Na6(SO4)2FCl (sulphohalite, Fm-3m, 72 atoms per cell) by measurement -> unit-cell volume 1020 Å³
CuH9C4SCl (P21/c, 64 atoms per cell, 250 K, diffraction) by measurement -> unit-cell volume 628 Å³
ScF3 (R32, hexagonal axes, 12 atoms per cell, diffraction) by measurement -> unit-cell volume 195 Å³
KInS2 (C2/c, 64 atoms per cell, diffraction) by measurement -> unit-cell volume 1790 Å³
Fe3P2H3O11 (Pbcn, 76 atoms per cell, diffraction) by measurement -> unit-cell volume 745 Å³
Yb2Ti2O7 (Fd-3m, Z = 8, 293 K, diffraction) by measurement -> unit-cell volume 1010 Å³
AgInS2 (chalcopyrite, I-42d, 16 atoms per cell, 298 K, low-temperature form) by measurement -> unit-cell volume 380 Å³
NdB4 (P4/mbm, Z = 4) by measurement -> unit-cell volume 214 Å³